Ge3SbSe6 (space group P21/m) by r2SCAN+rVV10 => energy above the convex hull 107 meV/atom, E_coh per atom 3.29 eV atom⁻¹, total DOS at the Fermi energy 0.18 per eV per atom, bare electronic specific heat coefficient γ 4.3 mJ/(mol K²), density 5.35 g/cc, formation energy with SOC -0.171 eV atom⁻¹
U4P3Se (space group Pmmm) by r2SCAN meta-GGA => energy above the convex hull 16 meV/atom, E_coh per atom 5.70 eV atom⁻¹, total DOS at the Fermi energy 0.52 per eV per atom, bare electronic specific heat coefficient γ 9.92 mJ/(mol K²), density 9.90 g/cc, formation energy with SOC -1.386 eV atom⁻¹
Zr5Sc (space group P-62m) by r2SCAN meta-GGA => energy above the convex hull 13 meV/atom, E_coh per atom 5.42 eV atom⁻¹, total DOS at the Fermi energy 0.64 per eV per atom, bare electronic specific heat coefficient γ 9.00 mJ/(mol K²), density 5.89 g/cc
TiNi6Ge (space group P4/mmm) by r2SCAN meta-GGA => energy above the convex hull 20 meV/atom, E_coh per atom 4.90 eV atom⁻¹, total DOS at the Fermi energy 0.33 per eV per atom, bare electronic specific heat coefficient γ 6.16 mJ/(mol K²), density 8.76 g/cc
Sn4AuAs3 (space group R3m) by r2SCAN+rVV10 => energy above the convex hull 107 meV/atom, E_coh per atom 3.36 eV atom⁻¹, total DOS at the Fermi energy 0.23 per eV per atom, bare electronic specific heat coefficient γ 4.32 mJ/(mol K²), density 6.16 g/cc, formation energy with SOC 0.004 eV atom⁻¹
Hf4AlN3 (space group P63/mmc) by r2SCAN meta-GGA => energy above the convex hull 21 meV/atom, E_coh per atom 6.97 eV atom⁻¹, total DOS at the Fermi energy 0.23 per eV per atom, bare electronic specific heat coefficient γ 4.32 mJ/(mol K²), density 11.94 g/cc, formation energy with SOC -1.539 eV atom⁻¹
Ga2TiSc8 (space group C2/m) by r2SCAN meta-GGA => energy above the convex hull 87 meV/atom, E_coh per atom 4.08 eV atom⁻¹, total DOS at the Fermi energy 0.87 per eV per atom, bare electronic specific heat coefficient γ 22.5 mJ/(mol K²), density 3.77 g/cc
MnCrSe4 (space group C2/m) by r2SCAN+rVV10 => energy above the convex hull 3 meV/atom, E_coh per atom 3.69 eV atom⁻¹, total DOS at the Fermi energy 0.32 per eV per atom, bare electronic specific heat coefficient γ 4.50 mJ/(mol K²), density 5.69 g/cc
In3AuPd2Sc3 (space group P-62m) by r2SCAN meta-GGA => energy above the convex hull 33 meV/atom, E_coh per atom 4.21 eV atom⁻¹, total DOS at the Fermi energy 0.42 per eV per atom, bare electronic specific heat coefficient γ 9.00 mJ/(mol K²), density 8.33 g/cc, formation energy with SOC -0.782 eV atom⁻¹
Pd9Sc2La (space group P4/mmm) by r2SCAN meta-GGA => energy above the convex hull 11 meV/atom, E_coh per atom 4.91 eV atom⁻¹, total DOS at the Fermi energy 0.41 per eV per atom, bare electronic specific heat coefficient γ 11.6 mJ/(mol K²), density 9.87 g/cc
La10Au3As8O10 (space group I4/m) by r2SCAN meta-GGA => energy above the convex hull 0.0 meV/atom, E_coh per atom 5.73 eV atom⁻¹, total DOS at the Fermi energy 0.06 per eV per atom, bare electronic specific heat coefficient γ 4.0 mJ/(mol K²), density 6.93 g/cc, formation energy with SOC -2.476 eV atom⁻¹
AlPt3 (space group Pm-3m) by r2SCAN meta-GGA => energy above the convex hull 17 meV/atom, E_coh per atom 5.88 eV atom⁻¹, total DOS at the Fermi energy 0.69 per eV per atom, bare electronic specific heat coefficient γ 6.52 mJ/(mol K²), density 17.28 g/cc, formation energy with SOC -0.695 eV atom⁻¹; vs experiment: AlPt3 (P4/mbm): formation enthalpy -280 kJ/mol (quoted from the de Boer 1988 and Pretorius 1991 compilations); AlPt3 (phase not stated): density 17.453 g/cm³ (X-ray)